First-principles data

Formula	Symmetry	measured	Functional	Vibrationally corrected equilibrium volume at 300 K (machine learning interatomic potential) [Å3/atom]
ZnBa₂O₃	C2/c	volume 17.36 Å³/atom (diffraction)	a learned potential, at 300 K with vibrations, on a structure that the potential relaxed and DFT didn't	17.40